DFT results

* Ca3In2As4 (space group C2/c): r2SCAN+rVV10 principal EFG component Vzz at the In site 1.92 ×10²¹ V/m², EFG asymmetry parameter η at the In site 0.72, magnitude of e²qQ/h at the In site 35.8 MHz, maximum indium nuclear quadrupole resonance (NQR) frequency 5.71 MHz
* K2PdCl4 (space group P4/mmm): r2SCAN+rVV10 (remark: without LO-TO splitting) highest Γ-point phonon frequency 326 cm-1 [measured: highest zone-centre phonon = 332 cm⁻¹ (powder, far-infrared spectrum)]
* Pb2NaCs3F9 (space group P-3m1, #164): r²SCAN theoretical Eg (with SOC) 0.00 eV
* Cd5Te4S (space group R3m): GW (G₀W₀@r2SCAN) theoretical minimum direct energy gap 1.37 eV, spectral weight of the quasiparticle peak at the VBM 0.77, quasiparticle residue at the bottom of the conduction band 0.78, theoretical Eg (with SOC) 1.11 eV, theoretical lowest direct energy gap with spin–orbit effects 1.11 eV
* Tl2CaO2 (space group R-3m): rev-vdW-DF2 density ρ 8.24 g cm⁻³, formation energy with respect to competing phases -22 meV atom⁻¹
* Cs2P3 (space group Fmmm, #69): HSE06+SOC intrinsic Seebeck coefficient at 900 K with DOS scattering 187 μV/K
* CaZrO3 (space group Cmcm): r²SCAN (remark: has imaginary modes) lowest phonon frequency ω_min (imaginary shown as negative) -107 cm-1, maximum phonon wavenumber 796 cm-1
* BaP4Te2 (space group Pnma, #62), N replacing P, 8d site (0.07, 0.01, 0.46): r2SCAN+rVV10 with HSE06 band edges (remark: further charges may be stable) no-phonon line energy for hole trapping by the defect in charge state -2 1.34 eV, relaxation energy for hole capture in charge state -2 0.52 eV, avg. phonon energy (h⁺ capture at q = -2) 22 meV, classical energy barrier for hole capture by multiphonon emission at charge -2 0.33 eV, photoluminescence peak energy for radiative recombination of a valence-band hole with the defect in charge state -2 0.82 eV, emission linewidth at 300 K for hole capture by the -2 charge state 0.40 eV
* CGe6Si (space group P3m1, #156): HSE06 (remark: doubtful: it includes the strain energy of another functional's geometry) heat of formation 0.3 eV atom⁻¹
* Hf2Y2N3 (space group C2/m, #12), (201) surface plane: r²SCAN workfunction 3.2 eV
* Nb2Ca2O7 (space group P-1, #2), at 600 kelvin: r²SCAN phonon thermal conductivity in the a direction inside one 100 nm grain 1.6 W/mK, lattice contribution to the thermal conductivity along b within one grain of size 100 nm 1.4 W/mK, lattice thermal conductivity along the c axis within a single 100 nm grain 1.6 W/mK
* Mn2ScGe2 (space group I4/mmm, #139): r²SCAN largest spin magnetic moment in an atom-centered sphere 3.29 μ_B
* Mg3HfZr2Ni6 (space group Immm): PET-OMat-S (machine-learned potential) heat of formation -0.4 eV atom⁻¹
* K2MoF5 (space group P4/mmm): LDA (remark: not the ground state) heat of formation -2.8 eV atom⁻¹
* InRuHf2 (space group P4/mmm, #123): r²SCAN magnitude of e²qQ/h at the Ru site 35.9 MHz, maximum ruthenium nuclear quadrupole resonance (NQR) frequency 10.8 MHz, principal EFG component Vzz at the In site -7.82 ×10²¹ V/m², EFG asymmetry parameter η at the In site 0.00, magnitude of e²qQ/h at the In site 146 MHz, maximum indium nuclear quadrupole resonance (NQR) frequency 24.3 MHz
* Bi4CaSr3K2Rb2 (space group Fmm2, #42), at the lattice parameters of Rb2K2Sr3CaSb4: r²SCAN lowest Γ-point phonon frequency excluding acoustic modes (imaginary reported as negative) 33.21 cm-1, average high-frequency dielectric constant 6.084, directionally averaged long-wavelength refractive index 2.467